| Crystal | Space group | System | Functional | Remark | Result | expt. |
|---|---|---|---|---|---|---|
| D03 Ta3W | - | - | PBEsol+SOC | - | electron-phonon interaction constant λel-ph 0.59; proportion of the total e-ph coupling strength λ carried by the three lowest-lying branches 34 %; superconducting transition temperature 2.3 K; superconducting critical temperature Tc (anisotropic calculation) 2.3 K; McMillan Tc 2.5 K; Tc^AD 2.5 K | - |
| Li2BeSiTe4 | I-4, tetragonal | - | r²SCAN+rVV10 | - | high-frequency edge of the phonon DOS 470 cm^-1; maximum ωLO(Γ) 461 cm^-1; average phonon wavenumber 218 cm^-1; first-moment Debye temperature 419 K; width of the largest phonon bandgap 127 cm^-1; zero-point energy (ZPE) 40.6 meV atom⁻¹ | - |
| Be2Zn4S2Te3Se | C2, monoclinic | - | PET-MAD-S 1.6 (machine-learned potential) | - | K0 61 GPa | - |
| Zn(SH)2 | Fdd2 | - | r2SCAN | - | V/N 17 Å³ per atom | - |
| C26H38CuN4O8 | P1, triclinic | - | r²SCAN+rVV10 | - | spontaneous magnetization 0.017 T | - |
| 15R-SiC | - | - | r2SCAN | - | hull distance 0.0 meV atom⁻¹; cohesive energy Ec 6.44 eV/atom; crystallographic density Dx 3.22 g/cc | density 3.21 g/cm³ (15R); SiC (phase not stated): cohesive energy 283 kcal/mol (heat of vaporization) |
| NaTlFe2S4 | C2, monoclinic | - | PBEsol+DMFT | - | max. long-lived d moment (PM state) 3.087 Bohr magnetons; maximum instantaneous local moment of a d shell 3.312 Bohr magnetons | - |
| AgPdO2 | P2/m | - | HSE06 with spin-orbit coupling | - | calculated energy gap 1.4 eV | - |
| CdZnS2 | P-4m2, tetragonal | temperature: 300 | r²SCAN+rVV10 | - | r2SCAN BTE lattice thermal conductivity along c at 300 K 12.30 W/m-K | - |
| CrTaO4 | C2/m, monoclinic | - | r²SCAN+U | - | B/G ratio 2.44; longitudinal wave velocity 6.67 km s⁻¹; transverse speed of sound 3.43 km s⁻¹; Debye velocity 3.85 km s⁻¹; Debye temperature (ΘD) 493 K; minimum lattice thermal conductivity κ_min 1.4 W/m-K | - |
| Pb4CdS5 | Immm, orthorhombic | - | LDA | - | calculated maximum bandgap in the neighbourhood of the Fermi energy 0.471 eV; calculated energy gap between occupied and unoccupied states 0.471 eV | - |
| Zr8C3Sb2N3 | P-3m1 | - | r2SCAN | - | N(EF) 0.41 per eV per atom | - |
| Nb2W2S7Se | P3m1, trigonal | - | r²SCAN+rVV10 | - | DOS within ~0.4 eV of EF 0.359 states/eV per atom | - |
| KTa2Te4 | C2/m | - | r²SCAN+rVV10 | - | K0 37 GPa | - |
| Pb2MoO5 | I4mm, tetragonal | - | PBEsol | - | V/N 18 Å³ per atom | Pb2MoO5 (C2/m): volume 17.19 Å³/atom (293 K, diffraction) |
| TiNbSbO6 | P-1, triclinic | holes | r²SCAN+SOC | - | Seebeck coefficient α for a doping density of 1e+18/cm³ at 300 K 593 μV/K; Seebeck coefficient α for a doping density of 1e+19/cm³ at 300 K 395 μV/K; Seebeck coefficient α for a doping density of 1e+20/cm³ at 300 K 203 μV/K; Seebeck coefficient α for a doping density of 1e+21/cm³ at 300 K 55 μV/K | - |
| Rb2CaMnCl6 | Fm-3m, cubic | - | r²SCAN+SOC | - | MAE/V -0.015 MJ/m³; magneto-crystalline anisotropy energy E_MCA -0.026 meV per magnetic atom | - |
| Ba5Pu3O12 | P-62m, hexagonal | - | HSE06 | - | calculated band gap in one spin channel 4.41 eV | - |
| NiZn2 | Pnma, orthorhombic | - | r2SCAN | - | N(EF) 0.29 per eV per atom | - |
| Ta(110) coating on C-ended WC(0001) | - | - | r²SCAN+rVV10 | this method failed its lab check | work of separation 8.58 J/m^2; interfacial work of adhesion (bounded above by 2γ of the metal) 5.72 J/m^2; wetting angle 0 deg | - |
| CrUS3 | Pnma | - | r2SCAN | - | bare intraband plasma frequency ħω_p 1.17 eV; smallest eigenvalue of the unscreened plasma frequency tensor 0.45 eV; lowest plasmon energy 19.07 eV; opaque-surface solar absorptance α_sol 72 %; visible transmittance T_vis at a film thickness of 10 nm 63 %; hyperbolic bandwidth 0.12 eV | - |
| Ta2Nb3Mn | R-3m, rhombohedral | - | MACE-MPA-0 (machine-learned potential) | - | arithmetic mean of the Voigt and Reuss shear moduli 53.13 GPa; Hill Young's modulus EH 145.4 GPa; C11 298.7 GPa; C12 155.3 GPa; C13 148.8 GPa; C33 197.8 GPa | - |
| Ni6AgAu | P4/mmm, tetragonal | spins ferromagnetic | WC | doubtful: it includes the strain energy of another functional's geometry | ΔHf 0.2 eV/atom | - |
| C24H19NO5S | P1, triclinic | - | r²SCAN+rVV10 | - | C 2p electron count per atom (filled states) 2.8; band center ε_2p − E_VBM of occupied C states -4.80 eV; H 1s electron count per atom (filled states) 0.7; band center ε_1s − E_VBM of occupied H states -5.73 eV; O 2p electron count per atom (filled states) 4.4; band center ε_2p − E_VBM of occupied O states -3.89 eV | - |
| Co2RuIr9 | P4/mmm, tetragonal | - | r2SCAN | - | Co 3d electron count per atom (filled states) 7.6; mean energy of the filled cobalt 3d states measured from the Fermi level -2.84 eV; Ru 4d electron count per atom (filled states) 7.2; mean energy of the filled ruthenium 4d states measured from the Fermi level -3.55 eV; Ir 5d electron count per atom (filled states) 7.9; mean energy of the filled iridium 5d states measured from the Fermi level -3.77 eV | - |
| Hf8C3N3S2 | P-3m1, trigonal | - | r2SCAN | - | wavelength of the reflectance dip 420 nm; reflectance at the dip 34 % | - |
| tetragonal PbTiO3 | P4mm, tetragonal | substitutional terbium on the lead site | HSE06 | further charges may be stable; 4f levels left out | ε(+/0) − Ev 2.86 eV; Ec − ε(+/0) 0.26 eV | - |
| BaMgZn | P21/c, monoclinic | - | r2SCAN | - | EFG tensor eigenvalue Vzz for Ba 5.21 ×10²¹ V/m²; asymmetry parameter η of the Ba EFG tensor 0.88; Ba quadrupolar coupling constant CQ (absolute value) 29.7 MHz; max. NQR freq. (Ba) 16.6 MHz; EFG tensor eigenvalue Vzz for Mg -1.34 ×10²¹ V/m²; asymmetry parameter η of the Mg EFG tensor 0.88 | - |
| KB5C | P4/nmm, tetragonal | - | G0W0 from r²SCAN | - | calculated smallest direct gap from G0W0 with spin-orbit coupling 2.16 eV; smallest vertical gap minus band gap by single-shot GW including spin-orbit effects 0.04 eV | - |
| CsLiSnTe2 | C2/m | - | r²SCAN+rVV10 | - | Cs 5p electron count per atom (filled states) 6.0; band center ε_5p − E_VBM of occupied Cs states -8.85 eV; Sn 5s electron count per atom (filled states) 1.8; band center ε_5s − E_VBM of occupied Sn states -5.99 eV; Sn 5p electron count per atom (filled states) 2.1; Te 5s electron count per atom (filled states) 1.8 | - |
| SrEuH2Cl2 | P4mm, tetragonal | - | r²SCAN shifted to the HSE06 gap | - | calculated onset–gap separation (E_onset − E_gap) 0.13 eV; energy at which direct absorption first reaches 10 per micrometre 3.58 eV; direct absorption coefficient at 589 nm 0.00 per μm; maximum theoretical PV efficiency for a 0.5-micrometer-thick absorber (direct absorption only) 6.7 % | - |
| BeZnTe2 | Pmc21, orthorhombic | - | HSE06 | - | calculated minimum vertical band gap 2.716 eV; hole conductivity effective mass (directional harmonic mean) 0.346 m_0 | - |